## ordered Mg1.5Zn0.5Cu (P4/mmm, no. 123)
r²SCAN results
magnitude of the Zn quadrupole coupling constant: 1.19 MHz
maximum zinc nuclear quadrupole resonance (NQR) frequency: 0.356 MHz

## Ag2ZnAl (Pmm2, no. 25)
r²SCAN results
reflectance at a wavelength of 450 nm: 71 %
reflectance at a wavelength of 550 nm: 75 %
reflectance at a wavelength of 633 nm: 76 %
reflectance at a wavelength of 650 nm: 76 %

## AgSn2Sb (R-3m, no. 166)
r2SCAN+rVV10 results
shortest Ag–Sn bond length: 2.87 Å
shortest Sn–Sb bond length: 3.04 Å

## CuCr5Se8 (F-43m), +2.4% biaxial strain in the (001) plane, other dimensions held
r²SCAN results
net spin moment: 1.07 μB/atom

## YBi2CuO4Br2 (I-4m2, no. 119)
HSE results
calculated smallest direct gap: 1.97 eV
calculated fundamental gap including spin–orbit effects: 1.63 eV
crystallographic density D_x: 7.14 g/cm^3
ΔE vs. competing phases: 6 meV/atom

## TlBiHgTe3 (Cmcm, no. 63)
r2SCAN+rVV10 results
enthalpy of formation: -0.26 eV/atom

## CdBeTe2 (Pna21, no. 33), at T = 300 K
r2SCAN+rVV10 results
phononic part of the thermal conductivity: 5.8 W m⁻¹ K⁻¹
isotope-pure lattice thermal conductivity (LTC): 5.9 W m⁻¹ K⁻¹
lattice thermal conductivity including grain-boundary scattering (100 nm grains): 2.4 W m⁻¹ K⁻¹
lattice component of thermal diffusivity: 4.3 mm²/s
C_V per unit volume: 1.36 MJ/(m³ K)
mode-heat-capacity-weighted average anharmonic linewidth as a percentage of frequency: 0.80

## Bi4Mg(P2O7)4 (P1, no. 1)
r²SCAN results
electric field gradient V_zz at Mg: 0.58 ×10²¹ V/m²
Mg-site field-gradient asymmetry parameter: 0.62
magnitude of the Mg quadrupole coupling constant: 2.81 MHz
maximum magnesium nuclear quadrupole resonance (NQR) frequency: 0.791 MHz

## NbO2 (C2/m, no. 12)
r²SCAN results
volume per atom: 13.5 Å³/atom
experiment: NbO2 (I41/a): volume = 11.72 Å³/atom (diffraction)

## SrCoF4 (Ama2, no. 40)
r2SCAN+U results
density-of-states mass of conduction electrons: 37 m₀
effective density of states for electrons at room temperature: 5.6e+21 cm⁻³
gap to the next-higher conduction band in the same spin channel: 0.00 eV
hole eff. mass: 32 m₀
valence-band density-of-states effective mass: 27 m₀
valence-band effective DOS at room temperature: 3.5e+21 cm⁻³

## Zr2Pt3 (Cmcm, no. 63)
r²SCAN results
reflectance at a wavelength of 450 nm: 42 %
reflectance at a wavelength of 550 nm: 41 %
reflectance at a wavelength of 633 nm: 39 %
reflectance at a wavelength of 650 nm: 38 %

## RbInBr2 (P4/mmm, no. 123)
r2SCAN+rVV10 results
density-of-states mass of conduction electrons: 0.70 m₀
effective density of states for electrons at room temperature: 1.5e+19 cm⁻³
ΔE to next CB: 0.49 eV
hole eff. mass: 0.34 m₀
valence-band density-of-states effective mass: 0.51 m₀
valence-band effective DOS at room temperature: 9.2e+18 cm⁻³

## Ca4BiNTe (Cmcm, no. 63)
r2SCAN + SOC results
remark: The undoped crystal's own electrons and holes change the coefficient by 10 μV/K or more up to 10¹⁸ per cm³ at 900 K, and the second set's often at heavier doping and lower temperature too. Those values hang on the gap, and on giving electrons and holes the same relaxation time. r2SCAN usually makes a gap too narrow. HSE06 gives these bands a gap of 0.87 eV
intrinsic Seebeck coefficient along the c axis at room temperature: -57 uV/K
intrinsic Seebeck coefficient along the c axis at 600 K: -82 uV/K
intrinsic Seebeck coefficient along the c axis at 900 K: -75 uV/K

## CaHfCu2 (P4/mmm, no. 123)
r2SCAN+rVV10 results
enthalpy of formation: -0.06 eV/atom

## C4H12F2Ga2N2O8P2 (P-1), electrons
r2SCAN + SOC results
absolute Seebeck coefficient S(T = 300 K) at doping level N = 1e+18 cm⁻³: -453 uV/K
absolute Seebeck coefficient S(T = 300 K) at doping level N = 1e+19 cm⁻³: -259 uV/K
absolute Seebeck coefficient S(T = 300 K) at doping level N = 1e+20 cm⁻³: -97 uV/K
absolute Seebeck coefficient S(T = 300 K) at doping level N = 1e+21 cm⁻³: -21 uV/K

## La3Ag (P4/mmm, no. 123), keeping the La3Cu lattice
HSE results
density of states N(E) averaged over approximately E_F ± 0.2 eV: 1.141 states/eV per atom
⟨v_F⟩: 3.217 10⁵ m/s

## Pd6AuTe (Fm-3m, no. 225)
r²SCAN results
modulus of rigidity: 32.9 GPa
Young modulus: 92.5 GPa
transverse contraction ratio: 0.40
crystallographic density D_x: 12.5 g/cm^3
bulk modulus of elasticity: 162 GPa
universal anisotropy index A^U: 2.2

## C(100) [Fd-3m] on top of CaPdF6(10-11) [R-3]
r2SCAN+rVV10 results
work per unit area to separate the interface into two free surfaces: 1.67 J/m^2
d_min (film–substrate): 1.35 Å
interface dipole potential step ΔV: -0.83 eV

## Ta6VRu (I4/mmm, no. 139)
PET-MAD-S 1.6 (machine-learned potential) results
modulus of rigidity (Hill average): 75.42 GPa
Young's modulus E in the Hill approximation: 196.1 GPa
elastic tensor component C11: 266.4 GPa
elastic tensor component C12: 123.7 GPa
elastic tensor component C13: 111.0 GPa
elastic tensor component C33: 248.6 GPa

## CaIrF6 (C2/m, no. 12)
r2SCAN shifted to the HSE06 gap results
calculated E_onset − E_g: 0.04 eV
direct absorption onset at α = 10 μm⁻¹: 3.37 eV
α at 589 nm (direct transitions only): 0.00 per μm
photovoltaic efficiency limit of a 0.5 μm film from direct optical transitions: 6.6 %

## alpha-Li3BO3, V_{O}, Wyck. 4e, frac. coords 0.47 0.14 0.4, defect's lowest-energy growth limit
r2SCAN with HSE06 band edges results
E_f(q = +2, E_F = E_VBM): -4.59 eV
E_f(q = +1, E_F = E_VBM): -1.81 eV
E_f(q = 0, E_F = E_VBM): 1.61 eV
E_f(q = -1, E_F = E_VBM): 8.23 eV
E_f(q = -2, E_F = E_VBM): 15.14 eV

## SrCrSeO6 (C2, no. 5)
r2SCAN and HSE06 results
static k value: 12.1

## BF3 (P21/c)
r2SCAN + SOC results
bandgap (r2SCAN, SOC included): 9.45 eV

## Ag2Cu(SeO3)2 (C2/m, no. 12)
r2SCAN + SOC results
m_orb(Cu) for M ∥ [1 0 0.79]: 0.024 Bohr magnetons
Cu orbital magnetic moment (spin quantization axis along b): 0.025 Bohr magnetons